| Formula | Symmetry | observed | Functional | Remark | Bulk modulus B0 [GPa] |
|---|---|---|---|---|---|
| tetragonal NaMg6GaO8 | P4/mmm | - | r²SCAN | - | 158 |
| Mg2NbN3 | P21/c | - | r²SCAN | - | 167 |
| Cs2NaRhCl6 | Fm-3m | - | PET-MAD-S 1.6 (machine-learned potential) | - | 25 |
| rhombohedral Mg2Cd3S4Se | R3m | - | GGA-PBEsol | - | 57 |
| ZrNbH4 | P4/mmm | - | r²SCAN | - | 160 |
| tetragonal BaSr5Mg2Ag4 | I4/mmm | - | PET-MAD-S 1.6 (machine-learned potential) | - | 28 |
| Cu2Al4AsPSe4 | C222 | - | PET-OMat-S (machine-learned potential) | - | 67 |
| triclinic Cs4BiSb3 | P-1 | - | r²SCAN | - | 12 |
| tephroite (manganese(II) orthosilicate) | - | bulk modulus 128.8 GPa (olivine, single crystal, 298 K, adiabatic, Hill average of single-crystal constants, resonance) | PBE+U | - | 113 |
| rhombohedral SrMg2Au2Zn2 | R-3m | - | r²SCAN | - | 59 |
| monoclinic CoV(PO4)2 | P21/m | - | r²SCAN+U | - | 62 |
| monoclinic Mg2Be(CN2)3 | Pc | - | r²SCAN+rVV10 | - | 107 |
| silicon | - | bulk modulus 97.6 GPa (diamond cubic, single crystal, 300 K, picosecond acoustics phonon imaging in DAC) | GGA-PBE | - | 89 |
| hexagonal ordered SrGa1.5Al0.5 | P-6m2 | - | r²SCAN | - | 46 |
| orthorhombic BaSrZr2O6 | Cmmm | - | r²SCAN | - | 157 |
| Mg4CuAg3 | P4/mmm | - | r²SCAN | - | 72 |
| CaPdCuP2 | I-4m2 | - | r²SCAN | - | 111 |
| orthorhombic Ag2ScF5 | Immm | - | PET-MAD-S 1.6 (machine-learned potential) | doubtful: the cell is unstable against strain in DFT | 55 |
| rhombohedral Na9Ag3BiNb3O16 | R3m | - | r²SCAN | - | 76 |
| CaPt2In3 | Pn-3m | - | r²SCAN | - | 84 |
| hexagonal Hf3IrC2 | P63/mmc | - | r²SCAN | - | 220 |
| AgAuSe | Cmcm | - | r²SCAN | - | 35 |
| hexagonal Ca5Ir19P12 | P-62m | - | r²SCAN | - | 218 |
| trigonal PbZrSi2Se6 | P312 | - | r²SCAN+rVV10 | - | 27 |
| orthorhombic ordered SrGa0.75Al0.25 | Pmm2 | - | r²SCAN | - | 32 |
| monoclinic DyHCl2 | P21/m | - | r²SCAN+rVV10 | - | 25 |
| orthorhombic PdBi3 | Pnma | - | r²SCAN+rVV10 | - | 44 |
| orthorhombic Fe2Ir | Cmcm | - | r²SCAN | - | 221 |
| orthorhombic lanthanum dioxymonocyanamide | Cmce | - | r²SCAN | - | 106 |
| monoclinic CsRb2TlCl4 | P2/m | - | HSE | - | 15 |
| Ta4GaP | P4/mcc | - | r²SCAN | - | 218 |
| trigonal LiRhTe2 | P-3m1 | - | r²SCAN+rVV10 | - | 52 |